Computed values

1. Ba2Pt3AuSb4 (P-4m2, #115): r2SCAN+rVV10 ε″ (interband, 3 eV) 9.3, ε″ (interband, 5 eV) 7.5
2. MoO(PO4) (P4/n, #85): r2SCAN+rVV10 maximum local magnetic moment 0.40 μ_B, magnetisation μ0M 0.00 T, energy of the lowest non-ferromagnetic order relative to the ferromagnetic state -1 meV per magnetic atom
3. rock-salt LiH: r2SCAN+D3 elastic constant C33 94.1 GPa, elastic constant C44 54.3 GPa, elastic constant C66 54.3 GPa; vs experiment: C44 = 46.37 GPa (single crystal, 298 K, 7Li isotope, adiabatic)
4. GdCuS2 (P2_1/c, #14): r2SCAN meta-GGA S a-axis RMS displacement at 298 K 0.086 angstrom, RMS atomic displacement (S, b axis, 298 K) 0.081 angstrom, S c-axis RMS displacement at 298 K 0.084 angstrom
5. Sr4Pt (Cmce): r2SCAN+rVV10 shortest Sr–Pt bond length 2.95 angstrom
6. Co2Pt3 (I4/mmm, #139): r2SCAN + spin-orbit coupling spin-only saturation magnetization μ₀M_s 0.89 T
7. Hf3Ti2B8N (P-6m2, #187): r2SCAN meta-GGA magnetic moment 0.00 μB/atom
8. PuGe2 (P6/mmm, #191): rMS-RPBEl (remark: not the ground state) V/N 20.5 Å3/atom; vs experiment: PuGe2 (I41/amd): volume = 19.36 Å³/atom (diffraction)